Calculated properties

[r2SCAN] EuMn2As2 (P-3m1): density = 6.16 g/cm³, cohesive energy = 3.82 eV/atom, states at Fermi level = 0.16 per eV per atom
[LDA] 3R-MoS2 (R3m), sheet, 2 layers: cleavage energy = 0.4 J/m²
[PBEsol] wurtzite MgTe (P63mc) (remark: without LO-TO splitting): top optical phonon = 261 cm⁻¹
[r2SCAN] HgCuMgSc (P4/nmm, No. 129), spin-unpolarized: shear modulus = 37 GPa, Young's modulus = 96 GPa
[r2SCAN+rVV10] WSCl4 (I4/m, No. 87): density = 4.07 g/cm³, cohesive energy = 3.64 eV/atom [experiment: WSCl4 (P-1): density = 3.76 g/cm³ (single crystal, X-ray density, X-ray diffraction)]
[r2SCAN+U+rVV10] Fe2Na7O2Cl9 (Immm, No. 71): energy of formation = -1.8 eV per atom
[PBE] ScLaSi2O7 (C2, No. 5), +0.8% (010) biaxial strain (remark: doubtful): hole mass (harmonic mean over directions) = 2.649 m_e
[rVV10] GaN (P63/mmc): volume = 16 Å³ per atom [experiment: GaN (P63mc): volume = 11.52 Å³/atom (diffraction)]
[r2SCAN] Co4Mn4K3As7 (P4/mmm, No. 123): volume = 20 Å³ per atom
[PBEsol] VSiAs (P4/nmm, No. 129): resistivity at 300 K = 27 μΩ cm
[r2SCAN] Sn2In2Ca (Cmmm, No. 65): net moment = 0.0 μB per atom
[PBE] beta-Tl: bulk modulus = 27 GPa [experiment: Tl (P63/mmc): bulk modulus = 35.9 GPa (298 K, isothermal)]